Calculated properties

[HSE06] tetragonal ZnSiAs2(110)/cubic GaAs(110) junction (remark: not checked against measurements): valence-band edge of ZnSiAs2 above that of GaAs = -0.13 eV, conduction-band edge of ZnSiAs2 above that of GaAs = 0.23 eV
[r2SCAN] a-Ni–Al–B–N (55 at.% Ni, 14 at.% Al, 11 at.% B and 20 at.% N) (remark: a learned potential made the glass): constant-volume specific heat (harmonic approximation, 500 K) = 0.567 J g⁻¹ K⁻¹, constant-volume specific heat (harmonic approximation, 600 K) = 0.582 J g⁻¹ K⁻¹
[HSE06] Ca0.5Sr0.5SnO3 in Pnma, no. 62, randomly substituted solid solution: calculated SOC-corrected band gap = 3.82 eV, calculated minimum vertical gap between the valence and conduction bands = 4.01 eV, calculated band-gap bowing = 0.16 eV
[r2SCAN] ZrNiCu in Cmcm, no. 63, neutral point defect V_{Cu}, Cu-rich: defect formation energy = 1.62 eV
[HSE06] K2Nb3O5Cl7 in C2/c, no. 15: calculated band gap Eg = 3.69 eV
[r2SCAN] Zr3Ni2 in Immm, no. 71: PDOS(EF) of zirconium 4d orbitals per eV per atom of Zr = 0.94, PDOS(EF) of nickel 3d orbitals per eV per atom of Ni = 0.36
[r2SCAN] tricalcium tungstate (01-12) surface in R-3, no. 148, terminated by CaO2 over Ca: scalar surface stress ½ Tr f (positive if tensile) = -0.4 N/m
[r²SCAN+rVV10 with HSE06 band edges] HgGa4As4Se in R3m, Se vacancy: luminescence band width at 300 K for capture of a hole by the defect with charge -1 = 0.22 eV
[r2SCAN] YPd2Ag3 in P6/mmm, no. 191: spectral width of the indefinite-permittivity range = 0.00 eV, avg. Im ε_inter for λ from 800 to 2500 nm = 36
[r²SCAN+rVV10 with HSE06 band edges] SbSiTe3 in R-3, Se on Te's site, in the growth that favours it most: E_f(q = 0, EF = E_VBM) = 0.17 eV, E_f(q = -2, EF = E_VBM) = 2.27 eV
[PBEsol] FrCrF6 in R-3m, no. 166, spins ferromagnetic: magnetic moment per atom = 0.12 μ_B/atom
[r2SCAN] Sc4Co2PtZn in R-3m, no. 166: PDOS(EF) of scandium 3d orbitals per eV per atom of Sc = 0.49, PDOS(EF) of cobalt 3d orbitals per eV per atom of Co = 0.27, PDOS(EF) of platinum 5d orbitals per eV per atom of Pt = 0.080, PDOS(EF) of zinc 3d orbitals per eV per atom of Zn = 0.018
[r²SCAN+U] BaFeF6 in I4/mmm, no. 139: mean atoms-in-molecules (AIM) basin volume for Ba = 26.5 Å^3, mean atoms-in-molecules (AIM) basin volume for Fe = 6.3 Å^3, mean atoms-in-molecules (AIM) basin volume for F = 16.7 Å^3
[r2SCAN] Mn5B6 (111) surface in Cmmm, no. 65: surface energy = 2.40 J m-2
[r²SCAN+rVV10] Ca2AgSbSe4 in P2/m, no. 10: mean atoms-in-molecules (AIM) basin volume for Ag = 20.1 Å^3, mean atoms-in-molecules (AIM) basin volume for Ca = 13.8 Å^3, mean atoms-in-molecules (AIM) basin volume for Sb = 21.7 Å^3, mean atoms-in-molecules (AIM) basin volume for Se = 32.4 Å^3
[PBEsol+D3] Bi7SbSe12 in Pm, no. 6 (remark: doubtful: it includes the strain energy of another functional's geometry): ΔHf = -0.35 eV/atom
[HSE06 with spin–orbit coupling] Ba2MgUO6 in Fm-3m, electrons (remark: The electrons are so heavy that they may hop rather than move in bands, which the calculation assumes): S at carrier concentration 1e+18 cm⁻³ and T = 300 K = -821 uV/K, S at carrier concentration 1e+19 cm⁻³ and T = 300 K = -623 uV/K, S at carrier concentration 1e+20 cm⁻³ and T = 300 K = -424 uV/K, S at carrier concentration 1e+21 cm⁻³ and T = 300 K = -220 uV/K
[LDA] CaLaPd2As2 in P-3m1, no. 164: D(E) averaged from about 0.2 eV below to about 0.2 eV above EF = 0.317 states/eV per atom
[r2SCAN] VFe3Ni4 in I4/mmm, no. 139: V/N = 11.3 Å³/atom
[r²SCAN+rVV10] Ba2HfTe2S2 (001) surface in I4/mmm, no. 139, terminated by Te over Ba: out-of-plane displacement of outer tellurium atoms (positive away from the slab centre) = 0.04 Å
[r2SCAN] Sc5Ru4Cu in P4/mmm, no. 123: elastic shear modulus = 57.3 GPa, modulus of elasticity = 151 GPa, Poisson's coefficient ν = 0.31, ρ_calc = 7.00 g/cm3, bulk modulus (K) = 135 GPa, A^U = 0.41
[r2SCAN] Mg4Ag5Au in C2/m, no. 12: spectral width of the indefinite-permittivity range = 0.00 eV, avg. Im ε_inter for λ from 800 to 2500 nm = 21
[LDA] C4H3F2N in Pbca, no. 61, at 1 GPa: V/N = 8.8 Å³/atom [experiment: C4H3F2N (Pbca) at ambient pressure: volume = 10.40 Å³/atom (120 K, diffraction)]
[r²SCAN with spin–orbit coupling] Engel's salt (KMgH9C2O10): hole-band spin splitting = 0.00 meV, k-linear spin-splitting coefficient of the valence band = 0.00 eV Å, conduction-electron spin splitting = 0.00 meV, CB spin-splitting coefficient α = 0.00 eV Å
[r2SCAN] PtCuZn4 in C2/m, no. 12: mean atoms-in-molecules (AIM) basin volume for Pt = 19.8 Å^3, mean atoms-in-molecules (AIM) basin volume for Cu = 12.7 Å^3, mean atoms-in-molecules (AIM) basin volume for Zn = 12.2 Å^3
[r²SCAN+U] brannerite-type ZnV2O6 in C2/m: ρ_calc = 4.37 g/cm3, energy relative to the most stable decomposition products = 5 meV per atom [experiment: ZnV2O6 (C2): density = 4.38 g/cm³ (single crystal, X-ray density)]
[isotropic Eliashberg theory in r²SCAN] Sc3TiB8 in P6/mmm, no. 191: superconducting critical temperature Tc (isotropic Migdal–Eliashberg, r2SCAN) = 0.0 K
[r2SCAN] Ti5Ni8Al3 in Pm-3m, no. 221: ρ_calc = 6.41 g/cm3, energy relative to the most stable decomposition products = 42 meV per atom, E_coh = 5.00 eV/atom, DOS(EF) = 0.82 per eV per atom
[r2SCAN] Zr2Ti2GeSi in P4mm, no. 99: saturation magnetization = 0.18 T, spin polarisation at the Fermi level = -13 %
[r2SCAN] Ti2FePt9 in P4/mmm: 3d-projected electron count per Ti site in the occupied bands = 2.7, centroid of the occupied Ti 3d PDOS (EF = 0) = -3.25 eV, 3d-projected electron count per Fe site in the occupied bands = 6.3, centroid of the occupied Fe 3d PDOS (EF = 0) = -4.42 eV, 5d-projected electron count per Pt site in the occupied bands = 9.0, centroid of the occupied Pt 5d PDOS (EF = 0) = -3.87 eV
[r2SCAN] half-Heusler TaIrSn: mean atoms-in-molecules (AIM) basin volume for Ta = 15.4 Å^3, mean atoms-in-molecules (AIM) basin volume for Ir = 24.6 Å^3, mean atoms-in-molecules (AIM) basin volume for Sn = 19.4 Å^3
[r²SCAN+rVV10] bct In(001) grown on cubic AlP(110) (remark: this method failed a lab check: work of separation): work of separation (WoS) = 0.856 J m-2